Computed values

- CoCu [P-3m1, No. 164]: r²SCAN average volume per atom 11.1 Å3/atom
- Br6Tl3U [P21/c, No. 14]: r2SCAN+U average volume per atom 37.7 Å3/atom
- Mn6BGe2 [P-62m]: SevenNet-l3i5 (machine-learned potential) (remark: doubtful: it relaxed to a cell whose proportions differ from the given one's by over 8%) average volume per atom 11.4 Å3/atom
- AsSe2Te [P1, No. 1]: r2SCAN+rVV10 average volume per atom 31.9 Å3/atom
- As4Mg2SiSn [I-4, No. 82]: r2SCAN+rVV10 average volume per atom 25.2 Å3/atom
- Hf5In6Zr [Immm, No. 71]: r²SCAN average volume per atom 21.4 Å3/atom
- NaTaO3 (sodium tantalate) [R-3c, No. 167]: r2SCAN+U average volume per atom 11.8 Å3/atom; vs expt.: NaTaO3 (Pnma): volume 12.54 Å³/atom (diffraction)
- Cu2ZrTeSeS [C2/m]: r²SCAN average volume per atom 21.6 Å3/atom
- CdO4PRb [I-4, No. 82]: optB88-vdW average volume per atom 19.1 Å3/atom
- As2B4PSb [Pmm2, No. 25], (100)-plane biaxial strain: +0.5%: GFN1-xTB (tight binding) average volume per atom 13.7 Å3/atom
- CaO2 (calcium peroxide) [Immm, No. 71]: PET-OMat-S (machine-learned potential) average volume per atom 13.1 Å3/atom
- CaSr3 [I4/mmm, No. 139]: r²SCAN average volume per atom 53.2 Å3/atom
- Ca6Sr [R-3, No. 148]: r²SCAN average volume per atom 44.8 Å3/atom
- Hf3TiC4 [R-3m]: r²SCAN average volume per atom 11.9 Å3/atom
- rhombohedral LaGaO3 [R-3c]: OFR2 average volume per atom 11.7 Å3/atom; vs expt.: volume 11.91 Å³/atom (diffraction)
- BiBr2O2Sm [P4mm, No. 99]: r2SCAN+rVV10 average volume per atom 20.4 Å3/atom
- Ba3HfIr2O9 [P63/mmc, No. 194]: r²SCAN average volume per atom 13.9 Å3/atom
- Ra2SiO4 [C2/c]: r²SCAN average volume per atom 18.3 Å3/atom
- C12H4I4O2S4 [P-1, No. 2]: rVV10 average volume per atom 16.7 Å3/atom; vs expt.: volume 17.76 Å³/atom (300 K, diffraction)
- La2PtY [Pnma, No. 62]: r²SCAN average volume per atom 31.4 Å3/atom
- BMoW [P4/mbm, No. 127], superlattice period 1 + 1: PBEsol average volume per atom 12.0 Å3/atom
- Cu2ZnSn0.625Ge0.375S4 [Pmn21, No. 31], chemically disordered alloy: r²SCAN average volume per atom 19.3 Å3/atom
- inverse spinel magnesium gallate [Imma, No. 74]: r²SCAN average volume per atom 10.1 Å3/atom
- Heusler InPd2Ti: B3LYP average volume per atom 17.2 Å3/atom
- SeSn3Te2 [P-3m1, No. 164], uniaxial [0001] strain of +0.5%: WC average volume per atom 29.3 Å3/atom
- AuGeTe3 [C2/m, No. 12]: r2SCAN+rVV10 average volume per atom 30.7 Å3/atom
- CdCl2O2PbSr [Cm, No. 8]: r²SCAN average volume per atom 21.6 Å3/atom
- ScV2 [P6/mmm, No. 191]: optPBE-vdW average volume per atom 16.5 Å3/atom
- Al2Sn3N4 [P-3m1]: r2SCAN+rVV10 average volume per atom 14.5 Å3/atom
- C7Ge3Si4 [R3m, No. 160]: HSE12s+SOC average volume per atom 10.9 Å3/atom
- TaMo5 [Cmmm]: r²SCAN average volume per atom 16.0 Å3/atom
- In2PSb [Cm, No. 8]: PET-MAD-S 1.6 (machine-learned potential) average volume per atom 30.1 Å3/atom